DFT results

Rb3Cu3As2 (space group R-3m); r²SCAN+rVV10; energy offset between the first and second valence bands 0.00 eV
Mg₂AgZn₃ (space group R-3m); r²SCAN; spectral width of the indefinite-permittivity range 0.00 eV; average interband dielectric loss factor ε″ over the 800–2500 nm band 51
Sc₆Sb₃N₅ (space group P-3m1); r²SCAN; density 5.42 g/cm^3; energy above the lowest-energy combination of other phases 102 meV per atom; cohesive energy Ec 5.60 eV/atom; N(EF) 0.23 per eV per atom
SrCaZnP₂ (space group Cmc2₁); r²SCAN; frequency of the strongest IR mode 258 cm^-1; intensity of the strongest infrared line 856 km/mol; sum of IR intensities 2440 km/mol; highest polar LO phonon frequency 334 cm^-1
Mn₃Ta/ZrO₂ stack; r²SCAN (remark: a learned potential made the glass); vacuum WF of the gate electrode with the dielectric removed 4.157 eV; work of separation W_sep without relaxation 3.235 J/m2
Pt(111)/Sn-ended CaSnO₃(010) interface; r²SCAN+rVV10 (remark: this method failed a lab check: a work of adhesion's change between two substrates); ideal work of separation 1.93 J/m2; work of adhesion (capped at twice the metal surface energy) 1.93 J/m2; contact angle 95 °
NbCuAl (space group I4mm), (100)-oriented surface, 7.2 Å slab; HSE06; calculated band gap 0.00 eV
glassy Al-Si-K-Sr-O (cation ratio Al:Si:K:Sr = 35:35:25:5); r²SCAN+rVV10 (remark: a learned potential made the glass; the cells have voids); minimum thermal conductivity at 300 K (Cahill-Pohl model) 0.91 W/m-K; high-temperature amorphous limit of thermal conductivity (Cahill–Pohl) 1.0 W/m-K; longitudinal sound velocity vl 5.28 km s⁻¹; shear wave velocity 2.98 km s⁻¹
SrHPO3·H2O (space group P21/c); r²SCAN+rVV10; number of electrons in occupied 1s states per H atom 0.6; occupied H 1s band centre relative to the VBM -4.86 eV; number of electrons in occupied 3p states per P atom 1.4; occupied P 3p band centre relative to the VBM -4.79 eV; number of electrons in occupied 2p states per O atom 5.1; occupied O 2p band centre relative to the VBM -2.37 eV
ordered AlP₀.₂₅As₀.₅Sb₀.₂₅ (space group R3m); MACE-MPA-0 (machine-learned potential); minimum optical phonon frequency ω_min at the Γ point (imaginary modes negative) 50.49 cm^-1
pyrite-type SiN₂, +1% [111] uniaxial strain; N12; E_strain 1.812 meV per atom; uniaxial normal stress (compression negative) 8.639 GPa
CdGa₄As₄S (space group R3m); r²SCAN; calculated band gap 0.87 eV
orthorhombic SrSnO3 (space group Pnma); r²SCAN+rVV10; incompressibility 167 GPa
Bi2Se2S (space group R3m), S on Se's site, site 3a at 0 0 0.6, in the growth that favours it most; r²SCAN+rVV10 with HSE06 band edges; formation energy with the Fermi level at midgap 0.04 eV
La₄Zr₃O₁₂ (space group P1), Mg replacing La (Mg_La), crystallographic site 1a located at 0.56, 0.09, 0.26; r²SCAN with HSE06 band edges (remark: further charges may be stable); E(2+/-) - E_VBM 0.99 eV; E_CBM - E(2+/-) 4.48 eV
LiNbIrGa (space group F-43m); r²SCAN+rVV10; ΔHf -0.65 eV/atom
ScPd₉Al₂ (space group P4/mmm); r²SCAN; ε2^inter(0.5 eV) 65; ε2^inter(0.75 eV) 45; ε2^inter(1 eV) 34; ε2^inter(1.25 eV) 22; ε2^inter(1.5 eV) 24; ε2^inter(2 eV) 25
trirutile NiSb₂O₆; r²SCAN+U; one-dimensional r.m.s. amplitude of vibration of nickel atoms at 298 K 0.061 Å; one-dimensional r.m.s. amplitude of vibration of antimony atoms at 298 K 0.050 Å; one-dimensional r.m.s. amplitude of vibration of oxygen atoms at 298 K 0.072 Å
Si₃C (space group P-4m2), hole-type charge carriers; r²SCAN with spin–orbit coupling (remark: The undoped crystal's own electrons and holes change the coefficient by 10 μV/K or more up to 10²⁰ per cm³ at 300 K, up to 10²¹ at 600 K and up to 10²¹ at 900 K, and the second set's often at heavier doping and lower temperature too. Those values hang on the overlap, and on giving electrons and holes the same relaxation time. r2SCAN can close a real gap. HSE06 gives these bands no gap); thermopower at 600 K for a doping level of 1e+18 cm⁻³ 34 μV K⁻¹; thermopower at 600 K for a doping level of 1e+19 cm⁻³ 36 μV K⁻¹; thermopower at 600 K for a doping level of 1e+20 cm⁻³ 47 μV K⁻¹; thermopower at 600 K for a doping level of 1e+21 cm⁻³ 87 μV K⁻¹
InSn₂Te₂Se (space group Imm2), (010)-oriented surface; r²SCAN; surface energy γ 0.19 J/m2
InSnSe₃ (space group P-1); r²SCAN+rVV10; calculated band gap 0.00 eV
Au₂InGa₂ (space group P6₃/mmc); PBEsol with spin–orbit coupling; ρ(300 K) 14.0 μΩ cm
AgGa₄AlTe₈ (space group P-42m); SevenNet-l3i5+D3(BJ) (machine-learned potential); V/N 30.3 Å3/atom
YNb₃O₆ (space group R32); r²SCAN; density 6.02 g/cm^3; energy above the lowest-energy combination of other phases -23 meV per atom; cohesive energy Ec 7.03 eV/atom
MgRu4FeGa2 (space group P4/mmm), neutral Mg-on-Ga antisite (14-fold site), 32-atom cell; PBEsol (remark: not the ground state); DOS near EF (about ±0.4 eV) 0.860 states/eV per atom; spin polarisation in the vicinity of the Fermi level 6.40 %; net μ_spin per cell 9.115 Bohr magnetons; largest single-site spin moment (m_max) 2.335 Bohr magnetons
A15 Cr₃Si; r²SCAN; a 4.472 Å; density 6.833 g/cm^3; ⟨dNN⟩ 2.302 Å; minimum first-shell coordination distance d_min of Cr 2.236 Å; largest Cr–ligand distance in the first coordination shell 2.739 Å [experiment: a = 4.56 Å, density 6.4 g/cm³]
Cu₂CdGeTe₃S (space group Cm), (010)-oriented surface; r²SCAN+rVV10; surface energy γ 0.61 J/m2
Ti₄VMn (space group C2/m); r²SCAN; net magnetization 0.21 T; spin polarization of the density of states at the Fermi level 5 %
Mn₂ZnAs₂ (space group P-3m1); HSE06 (remark: in its own antiferromagnetic order); net magnetic moment μ 0.00 μB per atom
wurtzite GaN (space group P6₃mc), Mg–Li complex (Mg_Ga–Li_Ga); r²SCAN (remark: the host may rearrange around Li_Ga–Mg_Ga(0)); acceptor ionization energy (0/-) 0.15 eV
C₁₀H₆Cl₆N₂Zn (space group P-4b2); r²SCAN+rVV10; phonon cut-off frequency ν_max 3205 cm^-1; average phonon frequency 852 cm^-1; Debye temperature from the first moment of the phonon density of states 1634 K; maximum phonon gap 1599 cm^-1; phonon zero-point energy EZP 158.4 meV per atom; cv at 298 K 0.730 J/(g K)
α-BaAl₂Ge₂; r²SCAN+rVV10; V/N 23.9 Å3/atom [experiment: volume 23.98 Å³/atom (diffraction)]